As measured, undoped NbS3 (P-1) has a band gap of 1.0 eV (photoconduction edge). According to HSE06+D3(BJ), Cd substituting for Nb (site 1 of 2) in NbS3-I in P-1 (1 in 8) has a calculated widest band gap in the vicinity of the Fermi level of 0.589 eV and a calculated energy gap between occupied and unoccupied states of 0.000 eV.
At the DFT-HSE06 level, substitutional bromine on the carbon site (Br_{C}) (4-fold site) in Al6C3N2 in R-3m (1 in 9) (remark: doubtful) shows a calculated widest band gap in the vicinity of the Fermi level of 0.572 eV.
In the lab, undoped TiS2 (P-3m1) shows a band gap of 0.2 eV (approximate, degenerate semiconductor). According to DFT-HSE06, substitutional iodine on the sulfur site (I_{S}) in TiS2 in I41/amd (1 in 16) has a calculated widest band gap in the vicinity of the Fermi level of 0.407 eV and a calculated energy gap between occupied and unoccupied states of 0.000 eV.
According to vdW-DF-cx, ZnGeO3 in Pnma has a calculated widest band gap in the vicinity of the Fermi level of 2.146 eV and a calculated energy gap between occupied and unoccupied states of 2.146 eV.
According to DFT-HSE06, substitutional titanium on the iridium site (Ti_{Ir}) in K2NaIrH6 in Fm-3m (1 in 4) (remark: doubtful) has a calculated widest band gap in the vicinity of the Fermi level of 2.706 eV.
According to mBEEF, neutral arsenic on the aluminum site (As_{Al}) (site 1 of 2) in Ga6Al2P3As5 in Pm (32-atom cell) has a calculated widest band gap in the vicinity of the Fermi level of 0.265 eV and a calculated energy gap between occupied and unoccupied states of 0.097 eV.
At the r2SCAN50 level, TiSnTe4 in I-4 shows a calculated widest band gap in the vicinity of the Fermi level of 2.716 eV and a calculated energy gap between occupied and unoccupied states of 2.716 eV.
According to GW (G₀W₀@r2SCAN), a neutral tellurium vacancy (V_{Te}) (next to 2 Hg and 2 Zn) in Mg2HgZn2Te5 in Imm2 (30-atom cell) has a calculated widest band gap in the vicinity of the Fermi level of 2.517 eV and a calculated energy gap between occupied and unoccupied states of 2.517 eV.
Experimentally, undoped GeS2 (amorphous) has an optical gap of 3.15 eV. At the DFT-HSE06 level, substitutional iron on the germanium site (Fe_{Ge}) in GeS2 in I-42d (1 in 16) shows a calculated widest band gap in the vicinity of the Fermi level of 1.313 eV, a calculated energy gap between occupied and unoccupied states of 0.875 eV, a total spin magnetic moment of the cell of 4 μ_B and a largest local spin magnetic moment μ_spin of 3.501 μ_B.
At the DFT-HSE06 level, Li5HF4 in R-3m shows a calculated widest band gap in the vicinity of the Fermi level of 6.476 eV and a calculated energy gap between occupied and unoccupied states of 6.476 eV.
According to DFT-HSE06, neutral antimony on the aluminum site (Sb_{Al}) (next to 4 Sb) in Al5PSb4 in I-4 (40-atom cell) has a calculated widest band gap in the vicinity of the Fermi level of 0.975 eV and a calculated energy gap between occupied and unoccupied states of 0.624 eV.
According to DFT-HSE06, SrCaGe in P31m has a calculated widest band gap in the vicinity of the Fermi level of 0.212 eV and a calculated energy gap between occupied and unoccupied states of 0.212 eV.
At the r2SCAN0 level, substitutional selenium on the sulfur site (Se_{S}) in Cd3STe2 in P3m1 (1 in 4) shows a calculated widest band gap in the vicinity of the Fermi level of 1.915 eV and a calculated energy gap between occupied and unoccupied states of 1.915 eV.
According to PBE0@PBE, TeSe5 in C2 has a calculated widest band gap in the vicinity of the Fermi level of 1.483 eV and a calculated energy gap between occupied and unoccupied states of 1.483 eV.
At the DFT-HSE06 level, LiCa2NTe in P4/mmm shows a calculated widest band gap in the vicinity of the Fermi level of 1.332 eV and a calculated energy gap between occupied and unoccupied states of 1.332 eV.
According to DFT-HSE06, a neutral F interstitial in Sr3CaF8 in I4/mmm (48-atom cell) has a calculated widest band gap in the vicinity of the Fermi level of 7.671 eV, a calculated energy gap between occupied and unoccupied states of 1.422 eV, a total spin magnetic moment of the cell of 1 μ_B and a largest local spin magnetic moment μ_spin of 0.667 μ_B.
At the DFT-HSE06 level, neutral yttrium on the indium site (Y_{In}) (site 1 of 2) in KYIn2I6 in R3 (30-atom cell) shows a calculated widest band gap in the vicinity of the Fermi level of 1.627 eV, a calculated energy gap between occupied and unoccupied states of 1.030 eV, a total spin magnetic moment of the cell of 2 μ_B and a largest local spin magnetic moment μ_spin of 0.438 μ_B.
At the DFT-HSE06 level, a neutral oxygen vacancy (V_{O}) (5-fold site) in MgLa2TiO6 in C2/m (30-atom cell) shows a calculated widest band gap in the vicinity of the Fermi level of 3.246 eV and a calculated energy gap between occupied and unoccupied states of 1.360 eV.
In experiments on undoped AgAlO2 (β, cristobalite type), the band gap is 2.83 eV. At the DFT-HSE06 level, substitutional boron on the aluminum site (B_{Al}) in 2H delafossite AgAlO2 (1 in 8) shows a calculated widest band gap in the vicinity of the Fermi level of 2.617 eV and a calculated energy gap between occupied and unoccupied states of 2.617 eV.
According to DFT-HSE06, substitutional tungsten on the copper site (W_{Cu}) in stannite Cu2ZnSnS4 (1 in 8) has a calculated widest band gap in the vicinity of the Fermi level of 0.252 eV and a calculated energy gap between occupied and unoccupied states of 0.000 eV.
In experiments on undoped InN (zincblende, F-43m), the band gap is 0.61 eV (direct). According to DFT-HSE06, substitutional chromium on the indium site (Cr_{In}) in zinc-blende InN (1 in 16) (remark: doubtful: the moment doesn't fit the electron count, so bands are partly filled on this k-mesh) has a calculated widest band gap in the vicinity of the Fermi level of 0.422 eV, a calculated energy gap between occupied and unoccupied states of 0.000 eV, a total spin magnetic moment of the cell of 2.75 μ_B and a largest local spin magnetic moment μ_spin of 2.053 μ_B.
At the DFT-HSE06 level, substitutional phosphorus on the carbon site (P_{C}) (site 2 of 4) in SnSi7C8 in Fmm2 (6.25% P) shows a calculated widest band gap in the vicinity of the Fermi level of 1.623 eV and a calculated energy gap between occupied and unoccupied states of 0.000 eV.
Measurements on undoped Ba2ThCu2S5 (C2/m) find a band gap of 1.86 eV (single crystal, single-crystal optical measurement). According to DSH, a neutral sulfur vacancy (V_{S}) (site 3 of 3) in Ba2ThCu2S5 in C2/m (30-atom cell) has a calculated widest band gap in the vicinity of the Fermi level of 1.192 eV and a calculated energy gap between occupied and unoccupied states of 1.192 eV.
At the PBEsol0 level, Te substituting for Be in orthorhombic BeSiN2 in Pna21 (1 in 8) shows a calculated widest band gap in the vicinity of the Fermi level of 2.798 eV and a calculated energy gap between occupied and unoccupied states of 2.798 eV.
At the r2SCAN50 level, substitutional antimony on the selenium site (Sb_{Se}) in Cs2MnSe2 in Ibam (1 in 12) (remark: not the ground state; doubtful) shows a calculated widest band gap in the vicinity of the Fermi level of 3.287 eV, a calculated energy gap between occupied and unoccupied states of 3.287 eV, a total spin magnetic moment of the cell of 29 μ_B and a largest local spin magnetic moment μ_spin of 4.607 μ_B.
Experimentally, undoped BiNbO4 (P-1) has a band gap of 3.36 eV (powder, diffuse reflectance). According to optPBE-vdW, substitutional tantalum on the niobium site (Ta_{Nb}) (site 2 of 2) in triclinic BiNbO4 (1 in 4) has a calculated widest band gap in the vicinity of the Fermi level of 2.757 eV and a calculated energy gap between occupied and unoccupied states of 2.757 eV.
At the DD-RSH-CAM level, substitutional arsenic on the oxygen site (As_{O}) in double perovskite Sr2CoNbO6 in Fm-3m (1 in 24) (remark: doubtful) shows a calculated widest band gap in the vicinity of the Fermi level of 2.071 eV.
When Ba2BiNbO6 (double perovskite, R-3) is measured, the band gap is 2.8 eV (film, 300 K, UV-vis-NIR absorption). At the HISS level, Pb substituting for Ba (site 2 of 2) in Ba2BiNbO6 in C2/c (1 in 8) shows a calculated widest band gap in the vicinity of the Fermi level of 4.449 eV and a calculated energy gap between occupied and unoccupied states of 4.449 eV.
When undoped CdSiP2 (chalcopyrite, I-42d) is measured, the band gap is 2.2 eV (298 K). According to DFT-PBEsol, substitutional ruthenium on the cadmium site (Ru_{Cd}) in CdSiP2 in I-42d (1 in 8) has a calculated widest band gap in the vicinity of the Fermi level of 0.254 eV and a calculated energy gap between occupied and unoccupied states of 0.000 eV.
At the MS2 level, AlB2P3 in P3m1 shows a calculated widest band gap in the vicinity of the Fermi level of 0.456 eV and a calculated energy gap between occupied and unoccupied states of 0.456 eV.
At the DFT-HSE06 level, KCaCl3 in Cmcm shows a calculated widest band gap in the vicinity of the Fermi level of 6.836 eV and a calculated energy gap between occupied and unoccupied states of 6.836 eV.
According to DFT-HSE06, substitutional selenium on the titanium site (Se_{Ti}) in ilmenite-type NiTiO3 (1 in 8) (remark: not the ground state) has a calculated widest band gap in the vicinity of the Fermi level of 3.469 eV, a calculated energy gap between occupied and unoccupied states of 3.469 eV, a total spin magnetic moment of the cell of 16 μ_B and a largest local spin magnetic moment μ_spin of 1.754 μ_B.